Calculated properties

Au7Ag (space group Pmmm, #47), uniaxial strain ∥ [001]: +1.5%; PBE+D3(BJ)+SOC; computed energy band gap: 0.00 eV
Al4TeSe2S (space group P3m1, #156); PBE0@PBE; computed direct gap Eg,dir: 2.730 eV
Sc2OCl (space group P-3m1); r²SCAN+rVV10; E_form: -2.46 eV/atom
Hf2N2Te (space group P63/mmc); r²SCAN; density ρ: 10.43 g cm⁻³; formation energy ΔEcp relative to the most competing phases: -24 meV atom⁻¹; cohesive energy: 6.55 eV/atom; N(EF): 0.07 per eV per atom
HfTaC2 (space group P4/mmm, #123); PBEsol; average volume per atom: 11.5 Å³ per atom
Pr2O2Te (space group I4/mmm, #139); r²SCAN; average volume per atom: 21.9 Å³ per atom [observed: volume = 21.16 Å³/atom (diffraction)]
ScInN2 (space group P4/mmm, #123); GW (G₀W₀@PBE); computed energy band gap: 0.84 eV
KCuSe (space group P-6m2, #187); HSE06; computed energy band gap: 1.27 eV
zinc-blende GaSb (space group F-43m); PBEsol; compression modulus: 52 GPa [observed: bulk modulus = 56.1 GPa (4-coordinated)]
YPtBi (space group F-43m, #216); PET-OMAD-S (machine-learned potential); average volume per atom: 24.5 Å³ per atom
2H-LiNbS2 (space group P63/mmc); PBEsol; lowest zone-center optical phonon frequency (negative if imaginary): 61.20 cm⁻¹; mean κ_lat (T = 300 K): 15.29 W/(m·K); κL perpendicular to c at room temperature: 21.27 W/(m·K); isotopically pure lattice thermal conductivity κ_pure at room temperature, averaged over x, y and z: 15.50 W/(m·K)
K4Ac7Cl25 (space group Pm); HSEsol; E_form: -2.61 eV/atom
TiPtSi (space group F-43m, #216); revTPSS; computed direct gap Eg,dir: 1.819 eV
Na5(C2)(CN)(CN2) (space group Imm2, #44); HSE06; computed energy band gap: 4.25 eV
YCoAgB2 (space group I-4m2, #119); PBEsol; density ρ: 7.474 g cm⁻³; avg. NN distance rNN: 2.177 angstrom; cell parameter a: 3.685 angstrom; c-axis lattice parameter: 9.075 angstrom; mean distance between the yttrium site and the 16 closest atoms: 2.837 angstrom
LiCuI2 (space group I-42d, #122); r²SCAN; net spin moment: 0.00 μB per atom